Calculated properties

| crystal | space group | system | experiment | theory | remark | highest Γ-point phonon frequency [1/cm] |
|---|---|---|---|---|---|---|
| TiSiSe | P4/nmm, No. 129 | - | - | LDA | without LO-TO splitting | 409 |
| Co$_2$HfSi$_2$ | I4/mmm, No. 139 | - | - | PBEsol | without LO-TO splitting | 535 |
| Ba$_2$TiTaO$_6$ | P4/mmm, No. 123 | - | - | MACE-MPA-0 (machine-learned potential) | without LO-TO splitting | 485 |
| MgCdSe2 | R3m | - | - | PBEsol | without LO-TO splitting | 278 |
| BeZnSeTe | P3m1 | - | - | PBEsol | without LO-TO splitting | 513 |
| tetragonal lead titanium oxide | P4mm, No. 99 | at 20 gigapascals | PbTiO3 (tetragonal, P4mm) at ambient pressure: highest zone-centre phonon = 794 cm⁻¹ (single crystal, A1(LO3) mode, Raman) | PBEsol | doubtful; without LO-TO splitting | 618 |
| AgCuAl2 | P2/m | - | - | PET-OMAD-S (machine-learned potential) | without LO-TO splitting | 365 |
| RbBi$_2$ | Fd$\bar{3}$m, No. 227 | - | - | PET-OMAD-S (machine-learned potential) | without LO-TO splitting | 89 |
| cubic rhenium(VI) oxide | - | -2.25% [110] uniaxial strain | - | RPBE | without LO-TO splitting | 704 |
| Nb$_3$WAl$_2$C$_2$ | P3m1, No. 156 | - | - | PBEsol | without LO-TO splitting | 668 |
| zinc-blende beryllium monosulfide | F$\bar{4}$3m, No. 216 | -3% [111] uniaxial strain | - | PBE | without LO-TO splitting | 595 |
| NaUVO$_6$ | Cmcm, No. 63 | - | - | r2SCAN+rVV10 | without LO-TO splitting | 1035 |
| NiCu$_2$Ag | P4/mmm, No. 123 | - | - | LDA | without LO-TO splitting | 257 |
| VWSi$_4$ | P4/mmm, No. 123 | - | - | r2SCAN | without LO-TO splitting | 440 |
| akimotoite (magnesium metasilicate) | - | at 9 gigapascals | MgSiO3 (R-3) at ambient pressure: highest zone-centre phonon = 802 cm⁻¹ (powder, 293 K, Raman spectroscopy) | PET-OMAD-S (machine-learned potential) | without LO-TO splitting | 817 |
| CsAl(SeO4)2 | P-3 | - | - | r2SCAN | without LO-TO splitting | 974 |
| CaCP$_2$ | R$\bar{3}$m, No. 166 | - | - | PBEsol | without LO-TO splitting | 1286 |
| KCu$_2$TaS$_4$ | P2, No. 3 | - | - | r2SCAN+rVV10 | without LO-TO splitting | 432 |
| LaI (lanthanum monoiodide) | P6$_3$/mmc, No. 194 | - | - | PBEsol | without LO-TO splitting | 144 |
| Ga$_2$InP$_3$ | I$\bar{4}$m2, No. 119 | - | - | PBEsol | without LO-TO splitting | 357 |
| elpasolite cesium sodium lanthanum bromide | Fm$\bar{3}$m, No. 225 | - | - | r2SCAN+rVV10 | without LO-TO splitting | 193 |
| OsO$_2$ (osmium(IV) oxide) | P4$_2$/mnm, No. 136 | - | highest zone-centre phonon = 725 cm⁻¹ (single crystal, 295 K, Raman) | PBE | without LO-TO splitting | 690 |
| NaCdSi | P4/nmm, No. 129 | - | - | r2SCAN | without LO-TO splitting | 251 |
| hexagonal La2O3 | P-3m1 | -1.2% biaxial strain in the (0001) plane | unstrained La2O3 (P-3m1): highest zone-centre phonon = 408 cm⁻¹ (single crystal, Raman spectroscopy) | PBEsol | without LO-TO splitting | 442 |